{"formula": "Ac2GeAt2", "sg": "R-3m", "xc": "r²SCAN+rVV10", "exfoliation energy [meV/Å²]": 13.1, "exfoliation energy [meV/atom]": 50, "layer ionisation energy [eV]": 4.83, "layer electron affinity [eV]": 4.14}
{"formula": "SrCaRhZn", "sg": "R3m", "xc": "r²SCAN+rVV10", "unscreened plasma energy of free electrons [eV]": 4.16, "least unscreened plasma energy over polarisations [eV]": 3.90, "lowest plasmon [eV]": 6.67, "plasmonic quality −ε1/ε2 at 633 nm": 0.33, "sunlight absorbed by an opaque piece [%]": 42, "daylight through a 10 nm film [%]": 41}
{"formula": "ZnAlAsS", "sg": "R3m", "case": "+3% biaxial strain in the (10-10) plane, other dimensions held", "xc": "HSEsol", "calculated band gap [eV]": 1.76}
{"formula": "BaNiF5", "sg": "P212121", "case": "at 600 K", "xc": "r²SCAN+U", "median free path (heat carriers) [nm]": 6.4, "median speed (heat carriers) [km/s]": 2.1, "median lifetime (heat carriers) [ps]": 2.8}
{"formula": "Rb2LiIrO6", "sg": "Fm-3m", "xc": "vdW-DF-cx", "energy of formation [eV per atom]": -1.30}
{"formula": "orthorhombic As1 Mn2 O6 P1", "sg": "#62", "xc": "r²SCAN+U", "net moment [μB per atom]": 0.00}
{"formula": "Ba4Ti3O10", "sg": "Fmm2", "case": "Fe on Ti's site, site 8c at 0 0.14 0.49", "xc": "r²SCAN with HSE06 band edges", "emission width at 300 K (electron capture at charge 0) [eV]": 0.73}
{"formula": "Pt3Cu5", "sg": "C2/m", "xc": "r²SCAN", "mean Bader basin volume (Pt) [Å³]": 17.1, "mean Bader basin volume (Cu) [Å³]": 10.6}
{"formula": "orthorhombic Se8 V1 W3", "sg": "#25", "case": "(010)-plane biaxial strain: -1.5%, cell clamped out of plane", "xc": "r²SCAN+D3(BJ)", "mean distance to the nearest neighbour [Å]": 2.499, "shortest distance from Se to its first shell of neighbours [Å]": 2.460, "longest distance from Se to its first shell of neighbours [Å]": 2.522}
{"formula": "monoclinic Ag5 Ba2 Gd1 Se6", "sg": "#12", "xc": "r²SCAN+rVV10 shifted to the HSE06 gap", "refractive index at 589 nm (at 25° from a)": 2.95, "refractive index at 589 nm (along b)": 2.99, "refractive index at 589 nm (at 29° from c)": 3.04}
{"formula": "Ca3PdAs4", "sg": "Immm", "xc": "r²SCAN", "lowest optical phonon at the zone centre (negative if imaginary) [cm⁻¹]": 45.49}
{"formula": "monoclinic O7 V2 Zn2", "sg": "#14", "xc": "r²SCAN", "bulk modulus [GPa]": 107, "measured": "O7 V2 Zn2 (C2/c): bulk modulus = 58 GPa (powder, synchrotron XRD under pressure)"}
{"formula": "monoclinic Cr2 F6 In1", "sg": "#5", "xc": "r²SCAN+U", "highest phonon frequency [cm-1]": 578, "highest longitudinal phonon frequency at gamma [cm-1]": 578, "mean phonon frequency [cm-1]": 256, "Debye temperature of the mean phonon frequency [K]": 492, "widest phonon gap [cm-1]": 43, "zero point energy [meV/atom]": 47.7}
{"formula": "cubic Ir3 Ru1 Sr8", "sg": "#221", "case": "[111] axis strained uniaxially by -1%", "xc": "HSE", "calculated band gap [eV]": 0.00}
{"formula": "cubic Mo1 N1", "sg": "#221", "xc": "r²SCAN", "electrons per atom (filled shells, Mo 4d)": 4.4, "band centre from the Fermi level (filled shells, Mo 4d) [eV]": -3.46, "electrons per atom (filled shells, N 2p)": 4.0, "band centre from the Fermi level (filled shells, N 2p) [eV]": -4.47}
{"formula": "orthorhombic Co3 La2", "sg": "#64", "case": "La 3d core-level photoemission, reference: fcc lanthanum, in space group 225", "xc": "r²SCAN", "initial state part of the shift [eV]": -0.57}
{"formula": "orthorhombic Fe1 Pt2 Rh1", "sg": "#65", "xc": "r²SCAN", "plasma frequency [eV]": 6.48, "rms Fermi velocity [×10⁵ m/s]": 5.26, "resistivity times mean free path [×10⁻¹⁶ Ω m²]": 6.89, "lowest plasma frequency [eV]": 5.90, "highest plasma frequency [eV]": 7.37, "resistivity times mean free path along best axis [×10⁻¹⁶ Ω m²]": 5.18}
{"formula": "Rh2MnGe", "sg": "P4/mmm", "xc": "r²SCAN", "volume [Å³ per atom]": 13.9}
{"formula": "tetragonal Ca2 Cu4 Ge1 Si3", "sg": "#115", "xc": "r²SCAN", "reflectance (450 nm) [%]": 34, "reflectance (550 nm) [%]": 53, "reflectance (633 nm) [%]": 66, "reflectance (650 nm) [%]": 67}
{"formula": "ScNb4Ru5", "sg": "P4/mmm", "xc": "r²SCAN", "remark": "metallic, and in good metals electrons carry most of the heat", "bulk over shear modulus": 4.39, "longitudinal sound speed [km/s]": 5.45, "transverse sound speed [km/s]": 2.28, "mean sound speed [km/s]": 2.57, "Debye temperature [K]": 305, "minimum lattice thermal conductivity [W/(m K)]": 0.88}
{"formula": "KAgCO3", "sg": "Ibca", "xc": "r²SCAN", "field gradient Vzz (C) [×10²¹ V/m²]": 2.77, "field gradient's asymmetry (C)": 0.31}
{"formula": "tetragonal Au1 Ba2 N1 Pt1", "sg": "#123", "xc": "r²SCAN+rVV10", "electrons per atom (filled shells, N 2p)": 4.3, "band centre from the Fermi level (filled shells, N 2p) [eV]": -4.57}
{"formula": "cubic Nb1 O8 Sr6", "sg": "#225", "xc": "r²SCAN", "shear modulus [GPa]": 57.1, "Young's modulus [GPa]": 142, "Poisson ratio": 0.25, "density [g/cm³]": 4.81, "hydrostatic bulk modulus [GPa]": 94.1, "universal anisotropy index": 0.05}
{"formula": "calcite LuBO3", "sg": "R-3c", "xc": "r²SCAN", "calculated least direct gap [eV]": 6.11}
{"formula": "monoclinic Rh1 Ti1 Zn1", "sg": "#15", "xc": "r²SCAN", "energy of formation [eV per atom]": -0.60}
{"formula": "hexagonal As1 Bi1 K6", "sg": "#187", "case": "(10-10)-plane biaxial strain: +1%, cell clamped out of plane", "xc": "SCAN+rVV10", "energy relative to the unstrained cell [meV/atom]": 0.718, "mean in-plane stress, positive in tension [GPa]": 0.312}
{"formula": "rhombohedral Bi1 Cu1 P2 Se6", "sg": "#148", "xc": "r²SCAN+rVV10", "rms displacement at 298 K (Bi, c) [Å]": 0.181, "rms displacement at 298 K (Bi, perpendicular to c) [Å]": 0.111, "rms displacement at 298 K (Cu, c) [Å]": 0.228, "rms displacement at 298 K (Cu, perpendicular to c) [Å]": 0.130, "rms displacement at 298 K (P, c) [Å]": 0.159, "rms displacement at 298 K (P, perpendicular to c) [Å]": 0.104}
{"formula": "orthorhombic Mg5 Ni1 Y1", "sg": "#63", "xc": "r²SCAN", "elastic constant (C11) [GPa]": 62.7, "elastic constant (C12) [GPa]": 47.9, "elastic constant (C13) [GPa]": 51.0, "elastic constant (C22) [GPa]": 76.4, "elastic constant (C23) [GPa]": 31.4, "elastic constant (C33) [GPa]": 61.9}
{"formula": "Sc2S3", "sg": "Immm", "xc": "r²SCAN", "net moment [μB per atom]": 0.00}
{"formula": "monoclinic C3 Y2", "sg": "#12", "xc": "r²SCAN", "net moment [μB per atom]": 0.00}
{"formula": "C15 NdIr2", "xc": "r²SCAN", "colour CIELAB (L*)": 85, "colour CIELAB (a*)": 2, "colour CIELAB (b*)": 5, "colour CIELAB (C*)": 5}
{"formula": "monoclinic Hf1 Ni2 Sn2 Ti1", "sg": "#6", "xc": "r²SCAN + SOC", "valence spin splitting [meV]": 0.00, "conduction spin splitting [meV]": 0.00, "conduction spin splitting coefficient α [eV Å]": 0.08}